CaAg (Cmcm) by r²SCAN → pressure derivative of the highest mode frequency 7.4 cm-1/GPa, mode Grüneisen parameter of the highest-frequency phonon 1.56, lowest mode Grüneisen parameter γ_i, excluding modes below 50 cm-1 0.4, elastic bulk modulus 37 GPa
MnCr2O4 (Fd-3m) by r2SCAN+U → pressure derivative of the highest mode frequency 4.3 cm-1/GPa, mode Grüneisen parameter of the highest-frequency phonon 1.18, lowest mode Grüneisen parameter γ_i, excluding modes below 50 cm-1 -0.59, elastic bulk modulus 187 GPa; vs experiment: bulk modulus = 212 GPa (powder, 300 K, synchrotron XRD in helium-loaded diamond-anvil cell)